First-principles data

C₂₂H₁₂N₂O₂S [P-1] / DSH / theoretical direct gap Eg,dir: 2.325 eV
tetragonal zircon BiVO4 [I41/amd], -0.8% uniaxial strain along [100] / DFT (LDA) / theoretical direct gap Eg,dir: 2.566 eV
Sn₂HfGeN₄ [Cm] / DFT-PBEsol / theoretical direct gap Eg,dir: 1.570 eV
La₂WO₆ [Pmn2₁] / HISS+SOC / theoretical direct gap Eg,dir: 5.096 eV
Cd₂SnSiP₄ [I-4] / DFT-HSE06 / theoretical direct gap Eg,dir: 1.961 eV
Li4OBr2 [I4/mmm], +2.25% uniaxial strain along [110] / DFT-HSE06 / theoretical direct gap Eg,dir: 6.130 eV / elastic strain energy: 1.433 meV per atom / uniaxial stress σ (positive in tension): 1.345 GPa
w-BN [P63mc], -4.5% uniaxial strain along [11-20], other dimensions held / DFT-HSE06 / theoretical direct gap Eg,dir: 9.551 eV [experiment: BN (hexagonal (layered), P63/mmc): smallest direct gap 6.42 eV (film, 300 K, photocurrent excitation spectroscopy)]
PbTi₃O₇ [P2₁/m], under uniaxial strain of -3% in the [010] direction / DFT-HSE06 / theoretical direct gap Eg,dir: 3.564 eV
Pb2SeTe [I41/amd], (110) surface, 8.9 Å film / DFT (LDA) / theoretical direct gap Eg,dir: 0.949 eV [experiment: bulk PbSe0.5Te0.5 (alloy, Fm-3m): band gap 0.3 eV (300 K, optical gap)]
AlNbO₄ [F-43m], with the lattice vectors of AlVO₄ / DFT-PBEsol / theoretical direct gap Eg,dir: 5.288 eV
Pb₂SnS₃ [Pmmn], ε_biax = +1% in the (001) plane, all other strains zero / sX-LDA / theoretical direct gap Eg,dir: 0.923 eV
LiLa₂AuO₂Te₂ [P-4m2] / DFT-HSE06 / theoretical direct gap Eg,dir: 2.204 eV / mh* (harmonic average over directions): 0.416 m_0